Computed values

[r²SCAN] rhombohedral CeTh3O8 [R-3m]: calculated band gap = 2.21 eV
[r²SCAN] rhombohedral Ti2V3Cr [R-3m]: nearest neighbours (V–Cr) = 2.46 Å, nearest neighbours (Ti–V) = 2.87 Å
[r²SCAN0] cubic Li2Pd3B [P4332]: volume = 12.8 Å³ per atom [observed: volume = 12.83 Å³/atom (diffraction)]
[r²SCAN+U] orthorhombic ZnFe2O4 [Imma]: formation energy = -1.68 eV per atom [observed: ZnFe2O4 (cubic, Fd-3m): formation enthalpy = -1171 kJ/mol]